{"formula": "Ga3PSb2", "sg": "Pmm2", "xc": "PET-OMat-S (machine-learned potential)", "volume [Å³/atom]": 26.7}
{"formula": "cubic NiMgEuH4", "sg": "#198", "xc": "r2SCAN meta-GGA", "volume [Å³/atom]": 11.1, "measured": "volume 11.47 Å³/atom (diffraction)"}
{"formula": "rhombohedral Pt3Si2", "sg": "#167", "xc": "r2SCAN meta-GGA", "volume [Å³/atom]": 15.5}
{"formula": "V2Co9Pd", "sg": "P4/mmm", "xc": "r2SCAN meta-GGA", "volume [Å³/atom]": 11.4}
{"formula": "rhombohedral LiCmTe2", "sg": "#166", "xc": "r2SCAN+rVV10", "volume [Å³/atom]": 29.4}
{"formula": "trigonal W2NaRb3O8", "sg": "#164", "xc": "r2SCAN meta-GGA", "volume [Å³/atom]": 18.5}
{"formula": "trigonal molybdenum hemicarbide", "sg": "#164", "xc": "revTPSS", "volume [Å³/atom]": 12.4}
{"formula": "RbTiF4", "sg": "Cmcm", "xc": "r2SCAN+U", "volume [Å³/atom]": 17.0}
{"formula": "orthorhombic InNi4Sc", "sg": "#65", "xc": "vdW-DF3-opt1", "volume [Å³/atom]": 14.1}
{"formula": "tetragonal Sr4Sb2O", "sg": "#107", "xc": "AM05", "volume [Å³/atom]": 30.1}
{"formula": "tetragonal PtIr3Rh12", "sg": "#123", "xc": "r2SCAN meta-GGA", "volume [Å³/atom]": 13.9}
{"formula": "RbGd2CuTe4", "sg": "Cmcm", "xc": "r2SCAN+rVV10", "volume [Å³/atom]": 32.2}
{"formula": "cubic Au4ZrMg3", "sg": "#229", "xc": "optB88-vdW", "volume [Å³/atom]": 18.6}
{"formula": "orthorhombic In2Sr", "sg": "#74", "xc": "TM", "volume [Å³/atom]": 28.9}
{"formula": "Rb2KAs", "sg": "P63/mmc", "xc": "GGA-PBEsol", "volume [Å³/atom]": 39.7}
{"formula": "cubic GaAuHf", "sg": "#216", "xc": "PET-MAD-S 1.6 (machine-learned potential)", "volume [Å³/atom]": 20.0}
{"formula": "monoclinic C4H9N7", "sg": "#11", "case": "pressurized to 2 GPa", "xc": "MACE-MPA-0+D3(BJ) (machine-learned potential)", "remark": "doubtful: it relaxed to a cell whose proportions differ from the given one's by over 8%", "volume [Å³/atom]": 9.1, "measured": "C4H9N7 (P21/m) at ambient pressure: volume 9.42 Å³/atom (273 K, diffraction)"}
{"formula": "CaTi2S5", "sg": "C2", "xc": "r2SCAN meta-GGA", "volume [Å³/atom]": 21.6}
{"formula": "monoclinic AuPtBa3", "sg": "#12", "xc": "r2SCAN meta-GGA", "volume [Å³/atom]": 35.6}
{"formula": "monoclinic AlGaB2P4", "sg": "#6", "case": "ε_biax = -1.6% in the (100) plane", "xc": "MACE-MPA-0 (machine-learned potential)", "volume [Å³/atom]": 15.6}
{"formula": "tetragonal uranium oxide telluride", "sg": "#129", "xc": "r2SCAN meta-GGA", "volume [Å³/atom]": 20.7, "measured": "volume 20.12 Å³/atom (diffraction)"}
{"formula": "Cd4S3Se", "sg": "Cm", "xc": "PET-OMat-S (machine-learned potential)", "volume [Å³/atom]": 27.1}
{"formula": "Ni5InBi2", "sg": "I4/mmm", "xc": "r2SCAN meta-GGA", "volume [Å³/atom]": 17.7}
{"formula": "trigonal Al2ScF9", "sg": "#164", "xc": "r2SCAN meta-GGA", "volume [Å³/atom]": 13.1}